Formula, Space group, Theory, Volume [Å3/atom], experiment
Li2SiO3, Cmc21, rev-vdW-DF2, 10, volume = 9.84 Å³/atom (diffraction)
TiWB2, Amm2, r2SCAN, 10, -
Na2LuF6, P1, r2SCAN, 12, -
CrBi4Te7, C2/m, PBEsol, 32, -
NbTa2Mo3, Cmm2, r2SCAN, 17, -
ordered Sr0.5Ca0.5CdPb, P3m1, r2SCAN, 29, -
Be2C, Fm-3m, r2SCAN, 7, volume = 6.77 Å³/atom (diffraction)
BaMg4Ga4, P42/nmc, r2SCAN, 23, -
CaAu3, Pmmn, r2SCAN, 20, -
Ba2Ag2Sn, Immm, r2SCAN, 31, -
Ti3Ni4Al2, P-3m1, r2SCAN, 13, -
Rh2VAl, Fm-3m, PBEsol, 13, -